First-principles data

| compound | symmetry | case | observed | method | remark | result |
|---|---|---|---|---|---|---|
| Mg₃AcP₃ | R3̄ | - | - | r²SCAN+rVV10 | - | ΔE_hull 39 meV atom⁻¹; atomization energy per atom 3.89 eV/atom; density ρ 3.74 g cm⁻³; SOC-corrected formation energy -1.039 eV/atom |
| CaAl2O(BO3)2 | R-3c | - | - | r²SCAN+SOC | - | spin-splitting energy ΔE (VB) 0.00 meV; spin-splitting parameter α of the valence band 0.00 eV Å; conduction-band spin splitting Δc 0.00 meV; conduction band spin splitting parameter αc 0.00 eV Å |
| Cu3InTe4 | P-4m2 | (102) surface | - | DFT-r2SCAN | - | γ_surf 0.3 J/m^2 |
| Ga₇InZn₁₂ | R3̄m | - | - | DFT-r2SCAN | - | per-atom electron population of the occupied Zn(3d) states 10; band center ε_3d − EF of occupied Zn states -7.87 eV; per-atom electron population of the occupied In(5s) states 1.5; band center ε_5s − EF of occupied In states -4.10 eV; per-atom electron population of the occupied In(5p) states 1.9; band center ε_5p − EF of occupied In states -4.19 eV |
| PdZr₂Sb₃ | P4̄m2 | - | - | DFT-r2SCAN | - | plasma frequency 3.81 eV; RMS Fermi velocity 5.26 ×10⁵ m/s; interconnect figure of merit ρλ 20.4 ×10⁻¹⁶ Ω m²; ωp,min 1.50 eV; ωp,max 4.54 eV; electrical resistivity times electron mean free path (ρ·λ) for transport along the best axis 14.9 ×10⁻¹⁶ Ω m² |
| Au₂Sc₆ON | Fm3̄m | - | - | DFT-r2SCAN | - | L* 76; CIELAB a* -6; CIELAB yellow-blue coordinate b* 10; colour coordinate C* (CIELAB) 12 |
| PaRuPH | P4/nmm | - | - | DFT-r2SCAN | - | volume 14 A^3/atom |
| WVB₂ | Amm2 | - | - | DFT-r2SCAN | - | mean imaginary part of the interband dielectric function from 800 to 2500 nm 34 |
| Np₃YTl₄S₈ | R3̄m | - | - | r²SCAN+rVV10 shifted to the HSE06 gap | - | calculated offset of the absorption onset above the band gap 0.00 eV; absorption threshold for vertical transitions at α = 10 μm⁻¹ 2.06 eV; direct optical absorption coefficient α at λ = 589 nm 15 per μm; maximum theoretical PV efficiency for a 0.5-micrometer-thick absorber (direct absorption only) 29.2 % |
| Er₂LaK₃Se₆ | C2/m | - | - | r²SCAN+rVV10 | - | volume 29 A^3/atom |
| KMo3S3 | P63/m | - | - | HSE06+SOC | - | relaxation-time-normalized electrical conductivity of the undoped crystal at 300 K 69 ×10¹⁸ per Ω m s; relaxation-time-normalized electrical conductivity of the undoped crystal at 600 K 84 ×10¹⁸ per Ω m s; relaxation-time-normalized electrical conductivity of the undoped crystal at 900 K 87 ×10¹⁸ per Ω m s |
| GaTeCl | Pnnm | substitutional zinc on the gallium site (Zn_Ga) | - | r²SCAN+rVV10 | - | acceptor-related photoluminescence bandwidth (room temperature) 0.52 eV |
| In₂TlCsI₄ | P2/m | - | - | DFT-PBEsol | without LO-TO splitting | ω_max(Γ) 82 cm⁻¹ |
| WMnCa₂O₆ | P2₁/c | - | - | r²SCAN+U | - | bulk modulus B 145 GPa |
| V₂TiLiF₁₅ | R3c | - | - | r²SCAN+U+rVV10 | - | exfoliation energy 31.4 meV Å⁻² |
| Na3Bi2ScS6 | C2/m | - | - | DFT-r2SCAN | - | calculated smallest direct gap 2.44 eV; calculated band-gap energy (incl. SOC) 1.68 eV |
| In₃CuPd₂La₃(112̄1) surface | P6̄2m | terminated by a half-occupied layer of CuIn, with La beneath | - | DFT-r2SCAN | - | work function Φ 3.4 eV |
| Bi₄PdRhSr₂ | Amm2 | - | - | r²SCAN+rVV10 | - | per-atom electron population of the occupied Bi(6p) states 3.6; band center ε_6p − EF of occupied Bi states -2.96 eV |
| hcp Ar | P6₃/mmc | under 2 GPa pressure | - | rVV10 | - | lowest zone-center optical phonon frequency (negative if imaginary) 63.04 cm⁻¹ |
| Y3Rh2In | P4/mmm | - | - | DFT-r2SCAN | - | density ρ 7.332 g cm⁻³; average distance from each atom to its closest neighbor 3.014 angstrom; lattice constant a 3.405 angstrom; lattice parameter c 11.48 angstrom; ⟨d⟩ from the Rh site to its 8 NNs 2.962 angstrom |
| HfGe₂(111) surface | Fddd | - | - | DFT-r2SCAN | - | work function Φ 4.3 eV |
| Rh3Pd2 | R-3m | - | Pd0.4Rh0.6 (alloy, Fm-3m): Debye temperature 397.5 K (calorimetric, Heat capacity at 1.4-4.2 K) | DFT-r2SCAN | metallic, and in good metals electrons carry most of the heat | bulk-to-shear modulus ratio 2.39; longitudinal sound velocity vL 5.50 km/s; vt 2.85 km/s; Debye sound velocity vD 3.19 km/s; ΘD 392 K; minimum lattice contribution to the thermal conductivity 1.1 W/(m K) |
| Y₂BaO₄ | Pnma | - | - | derived from HSE06, and from the study of self-trapping (r²SCAN, with the carrier's self-interaction removed), with any spin-orbit correction | - | calculated conduction band minimum relative to the small hole polaron level, with any spin-orbit correction to Eg 3.49 eV |
| AuLaBaSe₂S | Cmcm | - | - | r²SCAN+rVV10 | - | volume 27 A^3/atom |